| crystal | symmetry | case | theory | remark | result | experiment |
|---|---|---|---|---|---|---|
| Ba2YTaO6 | Fm-3m | (110) surface, 6.0 Å film | DFT-PBE | - | calculated band gap 2.1 eV | bulk Ba2YTaO6 (Fm-3m): band gap = 4.6 eV (powder, diffuse reflectance) |
| hexagonal BaCuSb | P6_3/mmc, #194 | - | DFT-PBE | - | formation energy from the elements -0.7 eV/atom | - |
| HfSiC2 | P3m1 | - | DFT-PBEsol | - | orientationally averaged effective hole mass (harmonic average) 0.930 m0; VRH shear modulus G 62.57 GPa; modulus of elasticity (Hill average) 167.5 GPa; second-order elastic constant C11 288.6 GPa; second-order elastic constant C12 103.0 GPa | - |
| cubic RuCuZn2 | Fm-3m, #225 | - | DFT-r2SCAN | - | density ρ 9.53 g cm⁻³; crystal binding energy relative to isolated atoms 3.34 eV/atom; DOS(EF) 0.25 per eV per atom | - |
| monoclinic Ba2Fe2O5 | C2/c, #15 | - | r²SCAN+rVV10 | - | density ρ 6.05 g cm⁻³; crystal binding energy relative to isolated atoms 5.55 eV/atom | - |
| orthorhombic MgV2O5 | Cmcm, #63 | - | r²SCAN+U+rVV10 | - | maximum on-site magnetic moment 0.70 Bohr magnetons; Js 0.00 T; energetic preference for ferromagnetism over the lowest-lying alternative ordering -3 meV per magnetic atom | - |
| triclinic Pt2COCl4 | P-1, #2 | - | r²SCAN+D4 | - | density ρ 5.20 g cm⁻³; energy relative to competing phases 53 meV per atom | - |
| NaSCN | Pca21 | - | DFT-PBEsol | - | density ρ 1.88 g cm⁻³ | NaSCN (rhombic, Pnma): density = 1.73 g/cm³ (293 K) |
| hexagonal Ra2SrF6 | P-62m, #189 | - | DFT-HSE06 | - | calculated band gap 8.1 eV | - |
| tetragonal SrMgO2 | P4/mmm, #123 | - | DFT-PBEsol | - | density ρ 4.309 g cm⁻³; mean nearest-neighbour (NN) spacing 2.394 Å; mean bond length at the Sr site for 6-fold coordination 2.402 Å; mean bond length at the Mg site for 6-fold coordination 2.402 Å | - |
| trigonal Lu2CBr2 | P-3m1, #164 | - | HSE06+D3 | - | calculated smallest direct gap 1.79 eV; density ρ 8.07 g cm⁻³ | - |
| Cs2NiI4 | I4/mmm | - | r²SCAN+U | - | density ρ 4.52 g cm⁻³; energy relative to competing phases 38 meV per atom | - |
| Tl2CdSnTe4 | I-42m | temperature: 300 | PET-OMAD, anharmonic (SCPH) (on a structure that the potential relaxed and DFT didn't) | - | MLIP-based SCPH lowest static phonon frequency of the superlattice at 300 K 18 cm^-1; lowest cell-doubling ω_static (SCPH, 300 K, MLIP) 19 cm^-1; lowest static optical phonon frequency at Γ, if that mode is polar (SCPH, ML potential, 300 K) 26 cm^-1; anharmonicity measure σ^A at 300 K (SCPH, MLIP) 0.30; SCPH phonon free energy at 300 K using a machine learning interatomic potential -89.5 meV per atom; temperature above which the structure is dynamically stable by SCPH with a machine-learning interatomic potential 0.0 K | - |
| CoMnS2 | I-42d | - | DFT-r2SCAN | - | density ρ 3.80 g cm⁻³; crystal binding energy relative to isolated atoms 4.27 eV/atom | - |
| C | R-3m | -1.2% biaxial strain in the (0001) plane | DFT (LDA) | - | calculated band gap 0.0 eV | unstrained C (diamond, Fd-3m): band gap = 5.3 eV (0 K) |
| orthorhombic perovskite BaTiO3 | - | +0.5% biaxial strain in the (001) plane | HSE03 | - | calculated band gap 3.5 eV | unstrained BaTiO3 (tetragonal, P4mm): band gap = 3.26 eV (298 K) |
| hexagonal ScTi2B6 | P6/mmm, #191 | - | DFT-PBE | - | K0 230 GPa | - |
| Cs2AgInCl6 double perovskite | Fm-3m | - | DFT-r2SCAN | - | unit cell dimension a 10.51 Å; density ρ 4.009 g cm⁻³; mean nearest-neighbour (NN) spacing 2.792 Å; mean bond length at the Cl site for 2-fold coordination 2.628 Å | a = 10.469 Å (213 K, diffraction) |
| hexagonal UBeSi | P6_3/mmc, #194 | - | DFT-PBE | - | density ρ 9.06 g cm⁻³; energy relative to competing phases 40 meV per atom; crystal binding energy relative to isolated atoms 5.07 eV/atom; DOS(EF) 2.36 per eV per atom | - |
| WMo3S12 | - | free-standing 2D crystal | DFT-HSE06 | - | calculated band gap 0.0 eV | - |
| zinc-blende ZnSe | - | +2% biaxial strain in the (111) plane, other dimensions held | DFT-PBEsol | without LO-TO splitting | highest Γ-point phonon frequency 200 cm^-1 | unstrained ZnSe (zinc blende, F-43m): highest zone-centre phonon = 205 cm⁻¹ (powder, 300 K, Raman scattering) |
| fluorite-type SrF2 | - | at 12 GPa | DFT-PBEsol | without LO-TO splitting | highest Γ-point phonon frequency 345 cm^-1 | SrF2 (fluorite, Fm-3m) at ambient pressure: highest zone-centre phonon = 383 cm⁻¹ (300 K) |
| trigonal TiWN | P3m1, #156 | - | DFT (LDA) | - | density of states N(E) averaged over approximately EF ± 0.2 eV 0.401 states/eV per atom; Fermi velocity averaged over the Fermi surface 5.429 10⁵ m/s | - |
| tetragonal CaWO4 | - | - | r²SCAN+U | - | total magnetic moment per atom 0.0 Bohr magnetons per atom | - |
| rhombohedral Gd3YO6 | R-3, #148 | point defect H(i) | DFT-r2SCAN | - | change in total magnetization of the cell upon insertion of one H atom 1 Bohr magnetons | - |
| rutile ZnF2 | - | at 12 GPa | DFT-PBEsol | without LO-TO splitting | highest Γ-point phonon frequency 587 cm^-1 | ZnF2 (rutile, P42/mnm) at ambient pressure: highest zone-centre phonon = 522 cm⁻¹ (single crystal, B2g, Raman) |
| monoclinic BaY2F8 | C2/m, #12 | - | DFT-r2SCAN | - | density ρ 5.04 g cm⁻³; energy relative to competing phases -6 meV per atom; crystal binding energy relative to isolated atoms 6.01 eV/atom | density = 5 g/cm³ |
| orthorhombic CsMnTcF6 | Imma, #74 | - | DFT-r2SCAN | - | cell volume per atom 17 Å^3/atom | - |
| L12 YPt3 | - | - | DFT-PBEsol | - | softest optical mode frequency at q = 0 (negative if unstable) 124.0 cm^-1; electron-phonon coupling strength λ 0.280; electron MFP at 300 K 10.76 nm | - |
| orthorhombic Mn6Fe3Se10 | C222, #21 | - | DFT-r2SCAN | - | density ρ 4.58 g cm⁻³; energy relative to competing phases 50 meV per atom; crystal binding energy relative to isolated atoms 3.78 eV/atom; DOS(EF) 0.17 per eV per atom | - |
| monoclinic AlTaO4 | P2_1/c, #14 | temperature: 300 | Boltzmann equation in PET-MAD, on a structure that the potential relaxed and DFT didn't | - | mean lattice thermal conductivity κL at 300 K (BTE, machine learning potential) 9.00 W m-1 K-1; lattice thermal conductivity along the most conductive direction at 300 K from the Boltzmann transport equation with a machine-learned potential 11.82 W m-1 K-1; MLIP-BTE phonon thermal conductivity at 300 K, minimised over all directions 7.20 W m-1 K-1; max/min LTC anisotropy at 300 K (MLIP-BTE) 1.64; MLIP-BTE average κ_lat at 300 K with no isotope scattering 9.00 W m-1 K-1; MLIP-BTE average phonon linewidth normalized by frequency at 300 K 2.9 % | AlTaO4 (C2/m): thermal conductivity = 3.9 W/(m K) (polycrystal, 94.5% dense, 298 K, laser flash with DSC heat capacity) |
| KSn4(PO4)3 | F-43c | - | DFT-r2SCAN | - | optical permittivity ε_opt 3.50 | - |